Simulation summary

Ca3Cu2 [P-3m1] was studied in PBEsol, where its elastic constant C33 equals 45.55 GPa, its elastic constant C44 equals 17.54 GPa, its Drude plasma energy (mean over directions) equals 3.838 eV, its Drude plasma energy (in the basal plane) equals 3.606 eV, its Drude plasma energy (along c) equals 4.265 eV and its resistivity times mean free path, ρλ (mean over directions) equals 14.44 10⁻¹⁶ Ω m². Experiment gives BaO (Fm-3m) a C44 of 34 GPa (single crystal, single-crystal ultrasonics). rock-salt BaO [Fm-3m] was studied in r²SCAN+rVV10, where its elastic constant C33 equals 141 GPa, its elastic constant C44 equals 33.5 GPa and its elastic constant C66 equals 33.5 GPa. Zr3NbPd2 [P4/mmm] was studied in PBEsol, where its elastic constant C33 equals 164.3 GPa, its elastic constant C44 equals 43.58 GPa, its Drude plasma energy (mean over directions) equals 4.619 eV, its Drude plasma energy (in the basal plane) equals 4.824 eV, its Drude plasma energy (along c) equals 4.181 eV and its resistivity times mean free path, ρλ (mean over directions) equals 8.919 10⁻¹⁶ Ω m². Within PBEsol, Sc2ZrAl6 [P6/mmm] is found to have an elastic constant C33 of 158.6 GPa, an elastic constant C44 of 85.03 GPa, a Poisson's ratio (Hill average) of 0.192, a longitudinal speed of sound in a polycrystal of 7.461 km/s, a transverse speed of sound in a polycrystal of 4.608 km/s and an elastic Debye temperature of 579.1 K. Measurements on Mg3Al2Si3O12 (Ia-3d) find a C44 of 92 GPa (pyrope, single crystal, 298 K, adiabatic). Within vdW-DF-cx, Mg3Al2Si3O12 garnet is found to have an elastic constant C33 of 286 GPa, an elastic constant C44 of 88.7 GPa and an elastic constant C66 of 88.7 GPa. Within PBEsol, V4GaSiN2 [P-6m2] is found to have an elastic constant C33 of 340.6 GPa, an elastic constant C44 of 152.4 GPa, a Poisson's ratio (Hill average) of 0.273, a longitudinal speed of sound in a polycrystal of 7.522 km/s, a transverse speed of sound in a polycrystal of 4.206 km/s and an elastic Debye temperature of 624.5 K. Within PBEsol, Ti2Nb2C3N [R-3m] is found to have an elastic constant C33 of 532.7 GPa, an elastic constant C44 of 224.8 GPa, a Poisson's ratio (Hill average) of 0.219, a longitudinal speed of sound in a polycrystal of 9.286 km/s, a transverse speed of sound in a polycrystal of 5.570 km/s and an elastic Debye temperature of 842.2 K.